DFT results

monoclinic Ba3CoC4 [#12] | DFT-HSE06 | density of states within about 0.2 eV of the Fermi energy 0.270 states/eV per atom
Tc2C [P63/mmc] | DFT-r2SCAN | interband imaginary permittivity ε″ at 0.5 eV 5.0 | interband imaginary permittivity ε″ at 0.75 eV 9.9 | interband imaginary permittivity ε″ at 1 eV 11 | interband imaginary permittivity ε″ at 1.25 eV 14 | interband imaginary permittivity ε″ at 1.5 eV 16 | interband imaginary permittivity ε″ at 2 eV 22
BaPuO3 [Pnma] | DFT-r2SCAN | V/N 16.9 Å^3/atom [experimental value: volume 16.84 Å³/atom (diffraction)]
tetragonal strontium thioaluminate (SrAl2S4) [#97] | DFT-HSE06 | harmonic mean of the directional hole effective masses 1.304 m₀ | G_VRH 23.49 GPa | VRH-averaged elastic modulus E 58.27 GPa | C11 55.53 GPa | C12 22.51 GPa | C13 17.83 GPa
tetragonal RbMnBr2F [#123] | r²SCAN+U+rVV10 | unsigned quadrupole coupling constant (QCC) of Mn 56.0 MHz | Mn NQR frequency ν_NQR (highest line) 16.8 MHz | main component Vzz of the EFG tensor at Br 18.3 ×10²¹ V/m² | asymmetry parameter η of the Br EFG tensor 0.37 | unsigned quadrupole coupling constant (QCC) of Br 136 MHz | Br NQR frequency ν_NQR (highest line) 69.8 MHz
tetragonal Sr2Pt4AuSi3 [#115] | DFT-r2SCAN | NN Pt–Si separation 2.34 Å | NN Pt–Au separation 2.65 Å | NN Sr–Pt separation 3.25 Å
triclinic Rb2Sb4S7 [#2] | r²SCAN with spin–orbit coupling | r²SCAN bandgap including SOC 2.22 eV
monoclinic CrTaMoO6 [#15] | r²SCAN+U | elastic stiffness constant C44 69.1 GPa | elastic stiffness constant C55 119 GPa | elastic stiffness constant C66 101 GPa | elastic stiffness constant C15 19.0 GPa | elastic stiffness constant C25 -10.1 GPa | elastic stiffness constant C35 6.7 GPa